Formula  Symmetry  System  Theory  Remark  Result  measured
thortveitite (Sc2Si2O7)  C2/m  Pb substituting for Si, 1 in 6  r²SCAN+rVV10  -  theoretical widest gap near the Fermi level 3.204 eV; theoretical gap between filled and empty levels 3.204 eV  -
delafossite PdCrO2  -  -  HSE06  -  sizes of the largest moments within atomic spheres (Cr) 2.43 μB  ordered moment = 2.2 μB (for Cr, at 2 K, by neutron diffraction, on a single crystal)
monoclinic Tl2Mn2CrS6  C2/m  -  HSE06  -  theoretical gap of one spin 1.96 eV  -
orthorhombic lithium hexafluoroferrate(III)  -  -  r²SCAN+U and HSE06  -  largest longitudinal e 0.19 C/m²; largest longitudinal d 2.1 pC/N; largest shear d 4.6 pC/N; size of hydrostatic d 1.3 pC/N; largest longitudinal g 25.9 mV m/N; largest thickness coupling k2 0.4 %  -
Mg2HfPt3  P-3m1  -  r2SCAN  -  states at Fermi level with spin-orbit coupling 0.43 per eV per atom; cohesive energy with spin-orbit coupling 5.11 eV/atom  -
monoclinic Hf2ZnAs  P21/m  -  r2SCAN  -  reflectance (450 nm) 43 %; reflectance (550 nm) 45 %; reflectance (633 nm) 48 %; reflectance (650 nm) 49 %  -
rhombohedral MgHf3C2N2  R-3m  -  r2SCAN  -  energy of formation -1.36 eV/atom  -
cubic ZrIr2Zn  Fm-3m  -  rSCAN  -  volume 15.6 Å³/atom  -
tetragonal Lu4Ir2AgAuC2  I4/mmm  -  PBEsol  -  lowest optical phonon at the zone centre (negative if imaginary) -34.21 cm⁻¹  -
P63/mmc Zr(0001) on Fm-3m Li2O(111)  -  -  r²SCAN+rVV10  -  shortest distance across 2.74 Å; interface dipole 3.74 eV  -
monoclinic Na2CaP2S6·8H2O  C2/c  -  r²SCAN+rVV10  -  bulk modulus 29 GPa  -
GdIrIn  P-62m  -  r2SCAN  -  field gradient Vzz (Gd) -5.54 ×10²¹ V/m²; quadrupole coupling size (Gd) 170 MHz; highest NQR line (Gd) 85.1 MHz; field gradient Vzz (In) 3.87 ×10²¹ V/m²; field gradient's asymmetry (In) 0.47  -
tetragonal Zr5Zn3  P4/mmm  -  r2SCAN  -  mean Bader basin volume (Zr) 18.6 Å³; mean Bader basin volume (Zn) 21.0 Å³  -
La4YS5  I4/m  -  r2SCAN  -  interband ε2 (0.5 eV) 17; interband ε2 (0.75 eV) 6.7; interband ε2 (1 eV) 3.6; interband ε2 (1.25 eV) 2.4; interband ε2 (1.5 eV) 2.0; interband ε2 (2 eV) 1.8  -
hexagonal TiCrC2  P63/mmc  -  PBEsol  -  bulk modulus 315 GPa  -
cubic MgIrPtAl  F-43m  Ir-193 Moessbauer spectrometry  r2SCAN  -  isomer shift against Ir metal (Ir) -0.48 mm/s; quadrupole splitting (Ir) 0.00 mm/s  -
monoclinic Li2CdSnSe2Te2  C2  -  SevenNet-0 (machine-learned potential)  -  lowest optical phonon at the zone centre (negative if imaginary) 39.61 cm⁻¹  -
tetragonal CaRu2Ge2  I4/mmm  -  r2SCAN  -  mean on site force constant (Ca) 54 N/m; mean on site force constant (Ru) 228 N/m; mean on site force constant (Ge) 199 N/m  -
monoclinic Sr2As2O2Te2Se  C2/m  -  r²SCAN+D3(BJ)  doubtful: it includes the strain energy of another functional's geometry  energy of mixing from Sr2As2O2Te3 and Sr2As2O2Se3 in the C2/m structure -8.124 meV/atom  -
Sr3HoRhO6  R-3c  at 300 K  r2SCAN  -  frequency below which heat is carried (50%) 66 cm-1; frequency below which heat is carried (90%) 162 cm-1  -
ZrH2 (112) (I4/mmm) grown on RuSi (100) (P213)  -  -  r²SCAN+rVV10  -  shortest distance across 1.77 Å; interface dipole -1.52 eV  -
orthorhombic V6Cr5Rh  Immm  -  r2SCAN  -  log moment slope with log volume 4.64  -
AlOsO4  P-1  -  r2SCAN  -  density 8.14 g/cm³; energy above competing phases 41 meV/atom; cohesive energy 5.82 eV/atom  -
tetragonal PaGeS4  I41/amd  -  r2SCAN  -  energy of formation -1.10 eV/atom  -
C17H15NO4  P1  -  rVV10  doubtful  hole mass (harmonic mean over directions) 5.872 m_e  -
YSc4Zr  Amm2  -  r2SCAN  -  electrons per atom (filled shells, Y 4d) 2.4; band centre from the Fermi level (filled shells, Y 4d) -1.07 eV; electrons per atom (filled shells, Sc 3d) 1.8; band centre from the Fermi level (filled shells, Sc 3d) -0.89 eV; electrons per atom (filled shells, Zr 4d) 3.2; band centre from the Fermi level (filled shells, Zr 4d) -0.97 eV  -
Y4Fe2InGe4  C2/m  -  r2SCAN  -  states at the Fermi level per eV per atom of its element (Y 4d) 0.43; states at the Fermi level per eV per atom of its element (Fe 3d) 0.69; states at the Fermi level per eV per atom of its element (In 5s) 0.090; states at the Fermi level per eV per atom of its element (In 5p) 0.16; states at the Fermi level per eV per atom of its element (Ge 4s) 0.011; states at the Fermi level per eV per atom of its element (Ge 4p) 0.16  -
rhombohedral Li4Ta3NbO12  R3  neutral O-site vacancy (VO), site 9b at 0.05 0.34 0.61, O-rich  r2SCAN  -  unrelaxed formation energy 6.84 eV; change of net moment 0.0 μB  -
orthorhombic TaGa2  Pnma  (012) surface plane  r2SCAN  -  surface energy 1.47 J/m2  -
rhombohedral Hg2Zn2SSe3  R3m  -  r2SCAN  -  volume 25.1 Å³/atom  -
GaAs/AlAs0.875Sb0.125 on AlAs0.875Sb0.125(001)  -  -  HSE06+SOC  -  electron barrier from the first layer into the second 0.229 eV; hole barrier from the first layer into the second 0.404 eV; theoretical first layer's gap 1.112 eV; theoretical second layer's gap 1.745 eV  -
Na3DyY2S6  C2/m  -  r2SCAN  -  mean Bader charge (Na) 0.87 e; mean Bader charge (Dy) 1.96 e; mean Bader charge (Y) 2.03 e; mean Bader charge (S) -1.44 e  -